Computed values

PbCs2B6O12 (R-3c) by HSE06 -> theoretical least direct gap 4.80 eV
TaTlO3 (I41md) by HSE06 -> theoretical least direct gap 2.22 eV
Fe2CuAgTe4 (I-42m) by HSE06 -> theoretical least direct gap 1.36 eV
Cu2S (P21/c) by r2SCAN+rVV10 -> theoretical least direct gap 0.57 eV [expt.: Cu2S (monoclinic low chalcocite, P21/c): smallest direct gap 1.28 eV (nanostructure, film, UV-visible reflectance)]
Sn2KI5 (I4/mcm) by HSE06 -> theoretical least direct gap 2.08 eV
Bi2SnTe4 (R-3m) by HSE06 -> theoretical least direct gap 0.64 eV
NaCs2SbCl6 double perovskite (Fm-3m) by HSE06+D3 -> theoretical least direct gap 4.08 eV, density 3.41 g/cm³, energy above competing phases 0 meV/atom
WLiCsO4 (F-43m) by r²SCAN -> theoretical least direct gap 5.04 eV
Rb2S3 (Cmc21) by HSE06 -> theoretical least direct gap 2.45 eV
SnTl2Te2 (P1), spin polarisation off by r2SCAN+rVV10 -> theoretical least direct gap 0.70 eV
Föppl-structure Li2O2 by HSE06 -> theoretical least direct gap 4.45 eV [expt.: optical gap 3.0 eV (powder, 295 K, UV/Vis diffuse reflectance)]
HfCuNaSeS2 (Cmcm) by HSE06 -> theoretical least direct gap 1.24 eV, theoretical band gap with spin-orbit coupling 1.22 eV